Simulation summary

[DFT (PBEsol)] Ag2MgO4Si (I-4), under 2 GPa: calculated band-gap energy = 0.59 eV
[hybrid DFT (HSE06)] CdF6GaNa (P-31c): calculated band-gap energy = 6.66 eV
[r²SCAN+rVV10] Al4PtRu3 (R-3m): calculated band-gap energy = 0.00 eV
[optB86b-vdW] C12H4I4O2S4 (P-1), at 8 GPa: calculated band-gap energy = 0.00 eV
[hybrid DFT (HSE06)] silicon monoselenide (C2): calculated band-gap energy = 0.36 eV
[r²SCAN+rVV10] C10H12BrNO4 (P-1): calculated band-gap energy = 3.03 eV
[hybrid DFT (HSE06)] Fe2O12Pr5 (C2/m) (remark: 4f levels left out): calculated band-gap energy = 0.00 eV
[hybrid DFT (HSE06)] Ni3V, thin film exposing the (10-10) face, around 8 angstroms thick, outermost nickel swapped out for copper: calculated band-gap energy = 0.00 eV
[hybrid DFT (HSE06)] MoNbSi2 (Imm2): calculated band-gap energy = 0.00 eV
[HSE06+D3(BJ)] Ti2Ta2SSe7 (P3m1): calculated band-gap energy = 0.00 eV
[r²SCAN+U] Fe2Ni2O7Sr (I4/mmm): calculated band-gap energy = 0.00 eV
[hybrid DFT (HSE06)] M'-type yttrium tantalate, -0.5% (010) biaxial strain: calculated band-gap energy = 5.71 eV [experimental value: YTaO4 (P2/c): optical gap = 5.1 eV (at an unstated temperature, from absorption and luminescence, on a powder)]
[hybrid DFT (HSE06)] HgMn2SnCl8 (P2/m): calculated band-gap energy = 2.49 eV
[DFT (r2SCAN)] BaLaNO (R3m), -0.8% biaxial strain in the (0001) plane: calculated band-gap energy = 1.17 eV
[DFT (r2SCAN)] Lu6Ge4O17 (P2/c): calculated band-gap energy = 4.14 eV
[DFT (r2SCAN)] Na2O3Ti (Cc): calculated band-gap energy = 4.63 eV
[PBE0] fergusonite LaNbO4 (C2/c): calculated band-gap energy = 6.21 eV [experimental value: band gap = 4.35 eV (monoclinic fergusonite, powder, UV-vis diffuse reflectance)]
[DFT (LDA)] Ge8Mo3Ti (Pm): calculated band-gap energy = 0.00 eV
[hybrid DFT (HSE06)] Rb3NpPu3S8 (R-3m): calculated band-gap energy = 1.83 eV
[r²SCAN+rVV10] AuBa8Rh3 (R-3m): calculated band-gap energy = 0.00 eV
[hybrid DFT (HSE06)] O16TcTi7 (C2/c): calculated band-gap energy = 2.48 eV
[DFT (PBEsol)] CoCr8 (I4/mmm): calculated band-gap energy = 0.00 eV
[hybrid DFT (HSE06)] barium hexafluorosilicate (R-3m), +1% strain applied along the [0001] axis: calculated band-gap energy = 9.99 eV
[hybrid DFT (HSE06)] I6Na3Y (C2): calculated band-gap energy = 4.24 eV
[hybrid DFT (HSE06)] C9H8BrIOSe (P21): calculated band-gap energy = 3.46 eV
[DFT (r2SCAN)] Lu2MgO6Ti (R-3): calculated band-gap energy = 3.77 eV
[r²SCAN+U] Tl2CuAsO4 (P21): calculated band-gap energy = 2.00 eV
[HLE17] iridarsenite (iridium diarsenide), r2SCAN-optimized structure: calculated band-gap energy = 0.58 eV [experimental value: optical gap = 1.0 eV (300 K, direct, approximate)]
[hybrid DFT (HSE06)] LaCrWO6 (P-31c): calculated band-gap energy = 3.70 eV
[r²SCAN+D4] Sr2In2O5 (I-42m): calculated band-gap energy = 2.13 eV
[TASK] O1-nickel dioxide: calculated band-gap energy = 1.26 eV
[hybrid DFT (HSE06)] CrLaOSe2 (C2/m): calculated band-gap energy = 0.21 eV